Calculated properties

layered perovskite Ba2Co4Gd2O11 (Pmmm) was studied in r²SCAN, where its volume equals 12 Å³ per atom.

hexagonal WC (P-6m2) (at 2.5 GPa) was studied in PET-OMat-S (machine-learned potential), where its volume equals 11 Å³ per atom. Experimentally, WC (P-6m2) at ambient pressure has a volume of 10.32 Å³/atom (diffraction).

Within r2SCAN+rVV10, BIO3Sn2 (P321) is found to have a volume of 21 Å³ per atom.

Within r2SCANh, Cl5NbRb2S (Cm) is found to have a volume of 28 Å³ per atom.

half-Heusler titanium nickel tin (under an applied pressure of 7.5 GPa) was studied in MACE-MPA-0 (machine-learned potential), where its volume equals 17 Å³ per atom. Measurements on TiNiSn (F-43m) at ambient pressure find a volume of 17.44 Å³/atom (diffraction).

Within r²SCAN, SrPdTl2 (Cmcm) is found to have a volume of 26 Å³ per atom. When SrPdTl2 (Cmcm) is measured, the volume is 25.20 Å³/atom (273 K, diffraction).

Within r²SCAN, S6Sc5 (C2/m) is found to have a volume of 19 Å³ per atom.

pyrite-type platinum diantimonide was studied in GGA-PBEsol, where its volume equals 22 Å³ per atom. In the lab, it shows a volume of 22.28 Å³/atom (diffraction).

Within r²SCAN, Cu3Ni3Sn2 (P-6m2) is found to have a volume of 13 Å³ per atom.

Within GGA-PBE, fcc cobalt is found to have a volume of 11 Å³ per atom. Experimentally, Co (Fm-3m) has a volume of 11.13 Å³/atom (diffraction).

Within r2SCAN+rVV10, FPbSTl (R3m) is found to have a volume of 24 Å³ per atom.

BiBrI2 (C2/m) was studied in r2SCAN+rVV10, where its volume equals 40 Å³ per atom.

Within r2SCAN+U, YFeO3 (yttrium orthoferrite) (P63cm) is found to have a volume of 13 Å³ per atom. Measurements on YFeO3 (Pnma) find a volume of 11.19 Å³/atom (diffraction).

InScZn (P63mc) was studied in r²SCAN, where its volume equals 20 Å³ per atom.

Within r²SCAN, Zn(SeCN)2 (P212121) is found to have a volume of 23 Å³ per atom.

Within GGA-PBEsol, AgCuTi (P3m1) is found to have a volume of 15 Å³ per atom.